Calculated properties

AuPbSb (space group F-43m); PET-OMat-S (machine-learned potential); lowest optical phonon frequency at Γ (imaginary shown as negative) 57.00 cm⁻¹
Y2Al3Si4 (space group Cmce); r2SCAN meta-GGA; ratio of absorption cross-section to particle volume for a small sphere suspended in water at wavelengths of 400 to 700 nm 9.2 μm²/μm³; ratio of absorption cross-section to particle volume for a small sphere suspended in water at wavelengths of 700 to 1350 nm 3.1 μm²/μm³
LiEu2RuO6 (space group P21/c, #14); r2SCAN meta-GGA; electron effective mass at 16° from the normal to the bc plane 11 m_0; electron mass 16° off the c-axis 27 m_0
CaScSe2 (space group P4/nmm, #129); r2SCAN meta-GGA; elastic modulus c11 122 GPa; elastic modulus c12 60.2 GPa; elastic modulus c13 20.1 GPa; elastic modulus c33 146 GPa; elastic modulus c44 30.9 GPa; elastic modulus c66 68.7 GPa
Rb3Mg2Br2Cl5 (space group I4/mmm); r²SCAN+rVV10; Rb 4p orbital occupancy per atom 6.0; centre of gravity of the occupied Rb 4p states with respect to the top of the valence band -8.64 eV; Br 4p orbital occupancy per atom 5.8; centre of gravity of the occupied Br 4p states with respect to the top of the valence band -0.56 eV; Cl 3p orbital occupancy per atom 5.8; centre of gravity of the occupied Cl 3p states with respect to the top of the valence band -1.65 eV
Bi2V3(PO4)6 (space group P1, #1); r²SCAN+U; ΔE_hull 68 meV per atom; density 4.14 g/cm³; SOC-corrected formation energy -2.275 eV per atom
Hf2CoGe2 (space group C2/m, #12); r2SCAN meta-GGA; Hf-5d N(EF) per eV per Hf atom 0.67; Co-3d N(EF) per eV per Co atom 1.01; Ge-4s N(EF) per eV per Ge atom 0.013; Ge-4p N(EF) per eV per Ge atom 0.15
HfSiO4 (space group Cmmm); r2SCAN meta-GGA; elastic shear modulus 143 GPa; Young's modulus 365 GPa; vs expt.: HfSiO4 (I41/amd): Young's modulus = 297 GPa (powder, nanoindentation)
NiAs-type AlAs (space group P63/mmc, #194), uniaxially strained by +2% along [0001]; AM05 (remark: without LO-TO splitting); highest phonon wavenumber at q = 0 (without LO–TO splitting) 356 cm⁻¹; vs expt.: unstrained AlAs (zinc blende, F-43m): highest zone-centre phonon = 363 cm⁻¹ (Raman)
Rb2SnO2S (space group Cmcm, #63); r2SCAN meta-GGA; me* (DOS) 0.39 m_0; electron effective density of states (Nc) at 300 K 6.2e+18 per cm³; gap to the next-higher conduction band 2.28 eV; hole eff. mass 2.5 m_0; valence-band density-of-states effective mass 3.6 m_0; effective DOS Nv (T = 300 K) 1.7e+20 per cm³
GaAlN2 (space group P3m1); HSE06 with spin-orbit coupling where it matters, averaged at 300 K, over all directions; ⟨mh*⟩ (HSE06) 1.62 m_0
HoPdAs (space group Pnma); r2SCAN meta-GGA; heat of formation -1.32 eV per atom
TiNiGe (space group Pnma, #62), uniaxially strained by -2% along [010]; HSE06 hybrid DFT; calculated energy band gap 0.00 eV
Mn3(PO4)2 (space group P21/c); r²SCAN+U; Weiss temperature -45 K
Ce3Si4 (space group Immm, #71); r2SCAN meta-GGA; density 5.61 g/cm³; ΔE vs. competing phases -18 meV per atom; cohesion energy 5.12 eV per atom; DOS at the Fermi level 0.70 per eV per atom
TiW3B4 (space group Pmm2, #25); GAM; mean density of states in a window of roughly ±0.2 eV centred on EF 0.337 states/eV per atom
MgCrSi2O6 (space group Pbca, #61); r²SCAN+U; ΔE_hull 38 meV per atom; density 3.50 g/cm³
La2Pt2Pd4B (space group I4/mmm, #139); PET-MAD-S 1.6 (machine-learned potential); volume 17.5 Å^3/atom
Y12Fe2In3 (space group I4/mmm, #139); r2SCAN meta-GGA; interstitial electron count per f.u. 0.50
CuCr2O6 (space group P-1, #2); r²SCAN+U; ∂Eg/∂p 22.5 meV/GPa; calculated band gap volume deformation potential -1.00 eV; calculated direct band gap deformation potential ∂Eg,dir/∂ln V 0.04 eV; d ln μ/d ln V of the magnetic moment μ 0.13; bulk modulus −V(∂P/∂V) 44.2 GPa
VO (space group P4/nmm, #129); r2SCAN meta-GGA (remark: without LO-TO splitting); highest phonon wavenumber at q = 0 (without LO–TO splitting) 504 cm⁻¹
Fr2U3Se8 (space group C2/m); r²SCAN+rVV10; calculated smallest direct band-gap energy Eg,dir 0.12 eV; calculated energy gap including spin-orbit interaction 0.07 eV
B1 MgO, Al on the Mg site; HSE06 hybrid DFT; magnetic moment (q = +1) 0 μB
(105) Zr3GeO8 surface (space group I-42m, #121); r2SCAN meta-GGA; surface energy σ 1.57 J/m^2